DFT results

r2SCAN with HSE06 band edges gives the Li<sub>Zn</sub> defect in orthorhombic Ca<sub>2</sub>ZnO<sub>3</sub> (Cmc2<sub>1</sub>, #36) a zero-phonon transition energy for electron capture by the q = 0 defect of 2.83 eV, a relaxation energy E<sub>rel</sub> (electron capture, initial charge 0) of 1.07 eV, an average phonon energy for electron capture in charge state 0 of 55 meV, a S (Huang–Rhys, lower bound) for e⁻ capture at q = 0 of 19.6, a classical electron capture barrier ΔE<sub>b</sub> (initial charge 0) of 0.73 eV and an E<sub>em</sub> (radiative e⁻ capture, initial charge 0) of 1.76 eV.
PBEsol gives rhombohedral Mn<sub>3</sub>CrSe<sub>8</sub> (R-3m, #166) a bulk resistivity at room temperature of 120.0 uOhm cm.
HSE06 gives tetragonal CdSn<sub>2</sub>Zn<sub>3</sub>O<sub>6</sub> (P4mm, #99) (remark: doubtful: it includes the strain energy of another functional's geometry) a formation energy from the elements of -1.02 eV/atom.
r2SCANh gives baddeleyite-type tantalum oxide nitride a high-frequency relative permittivity of 7.36, a lowest zone-centre optical mode frequency of 132 1/cm and a highest optical phonon frequency for q → 0 including the nonanalytic term of 860 1/cm.
r2SCAN gives orthorhombic ZrTi<sub>3</sub>N<sub>2</sub> (Imma, #74) a formation energy from the elements of -1.40 eV/atom.
r2SCAN+rVV10 predicts that a rhombohedral RbPrSe<sub>2</sub>(0001)/tetragonal Bi<sub>2</sub>O<sub>2</sub>Se(101) stack has a work of separation W<sub>sep</sub> of 0.25 J/m² and a shortest interatomic distance across the interface of 2.82 Å.
r2SCAN+U gives Cu3Mo2O9 (P-1) a V/N of 13.4 Å³ per atom. In experiments on Cu3Mo2O9 (Pna21), the volume is 13.74 Å³/atom (diffraction).
r2SCAN predicts that monoclinic HfAu<sub>4</sub>Zn (C2/m, #12) (remark: metallic, and in good metals electrons carry most of the heat) has a ratio of bulk to shear moduli (K/G) of 3.75, a longitudinal acoustic velocity of 3.50 km s⁻¹, a shear-wave speed c<sub>s</sub> of 1.55 km s⁻¹, a mean sound speed of 1.75 km s⁻¹, a T<sub>Debye</sub> of 201 K and a minimum lattice contribution to the thermal conductivity of 0.55 W/m-K.
r2SCAN predicts that monoclinic Mg<sub>2</sub>AsPO<sub>7</sub> (Cm, #8) has an electron occupation of the 2p subshell per oxygen atom of 5.1 and an occupied O 2p band center relative to the valence band maximum of -2.59 eV.
r2SCAN+rVV10 shifted to the HSE06 gap predicts that monoclinic Rb<sub>3</sub>Bi<sub>2</sub>ScSe<sub>6</sub> (C2/m, #12) has an index of refraction at 589 nm for light polarized perpendicular to the ab-plane of 2.78, a refractive index n<sub>a</sub> at 589 nm of 3.40 and a refractive index at 589 nm for light polarized along b of 3.40.
r2SCAN predicts that tetragonal ScZrCr<sub>4</sub> (I-4m2, #119) has an electron occupation of the 3d subshell per scandium atom of 1.8, a scandium 3d band centre (filled states only, Fermi level at zero) of -1.40 eV, an electron occupation of the 4d subshell per zirconium atom of 3.1, a zirconium 4d band centre (filled states only, Fermi level at zero) of -1.58 eV, an electron occupation of the 3d subshell per chromium atom of 5.0 and a chromium 3d band centre (filled states only, Fermi level at zero) of -1.91 eV.
r2SCAN predicts that Rh6AuGa5 (Cmmm) has an ε′(633 nm) of 3.1 and a dielectric loss factor ε″ at 633 nm wavelength of 19.
PBEsol predicts that rhombohedral SnGe<sub>3</sub> (R-3m, #166) has a lowest zone-center optical phonon frequency (negative if imaginary) of 36.64 1/cm.
r2SCAN+rVV10 predicts that triclinic C<sub>21</sub>H<sub>36</sub>O<sub>8</sub> (P1, #1) has an electron occupation of the 2p subshell per carbon atom of 2.8, an occupied C 2p band center relative to the valence band maximum of -4.24 eV, an electron occupation of the 1s subshell per hydrogen atom of 0.7, an occupied H 1s band center relative to the valence band maximum of -4.60 eV, an electron occupation of the 2p subshell per oxygen atom of 4.6 and an occupied O 2p band center relative to the valence band maximum of -3.44 eV.
r2SCAN+SOC gives valence-band holes in rhombohedral ZnAlPS (R3m, #160) a peak thermoelectric power factor per relaxation time at 300 K of 11 ×10¹⁰ W/(m K² s), a peak thermoelectric power factor per relaxation time at 600 K of 32 ×10¹⁰ W/(m K² s) and a peak thermoelectric power factor per relaxation time at 900 K of 59 ×10¹⁰ W/(m K² s).
r2SCAN gives La2Ir (Pnma) a lightness in the CIE L*a*b* color space of 72, a CIELAB a* of 1, a CIE b* of -4 and a colour coordinate C* (CIELAB) of 4.
HSE06 predicts that the (010) surface of InAlPSb (Cc) (4.2 Å film) has a calculated direct gap E<sub>g</sub>,dir of 2.362 eV.
r2SCAN+rVV10 predicts that orthorhombic C<sub>3</sub>H<sub>8</sub>ON<sub>2</sub> (Fdd2, #43) has a size of the N NMR quadrupolar coupling C<sub>Q</sub> of 4.61 MHz and a highest ν<sub>NQR</sub>(N) of 3.80 MHz.
r2SCAN with HSE06 band edges gives the Va<sub>Cd</sub> defect in rock-salt cadmium monosulfide (remark: further charges may be stable) a transition level (4+/2+) above E<sub>v</sub> of 0.29 eV, a transition level (4+/2+) below E<sub>c</sub> of 0.94 eV, a transition level (2+/2-) above E<sub>v</sub> of 0.62 eV and a transition level (2+/2-) below E<sub>c</sub> of 0.61 eV.
r2SCAN+rVV10 gives monoclinic CuIn<sub>5</sub>Se<sub>8</sub> (C2, #5) an electron effective mass at 19° from the normal to the bc plane of 0.11 mₑ, an effective mass of electrons at an angle of 19° to the crystallographic c axis of 0.12 mₑ and an effective electron mass in the b direction of 0.15 mₑ.
r2SCAN with HSE06 band edges gives the Li<sub>Mg</sub> defect in monoclinic Na<sub>4</sub>MgTeO<sub>6</sub> (C2, #5) (remark: further charges may be stable) an acceptor level (0/1-) above E<sub>v</sub> of 1.87 eV and an acceptor level (0/1-) below E<sub>c</sub> of 2.73 eV.
r2SCAN+U+rVV10 gives trigonal K<sub>3</sub>TlMn<sub>2</sub>Cl<sub>9</sub> (P-3m1, #164) a distance between the nearest manganese and chlorine atoms of 2.44 Å, a distance between the nearest thallium and chlorine atoms of 2.77 Å and a distance between the nearest potassium and chlorine atoms of 3.40 Å.
r2SCAN+U gives monoclinic CuMgCoF<sub>6</sub> (C2/c, #15) an absolute difference between majority- and minority-spin VBM energies of 0.27 eV and an energy of the other spin channel's band edge above the conduction band minimum of 2.64 eV.
HSE06 gives orthorhombic HgGa<sub>2</sub>SiP<sub>4</sub> (Pmn2<sub>1</sub>, #31) a net magnetization of 0.00 μ_B/atom.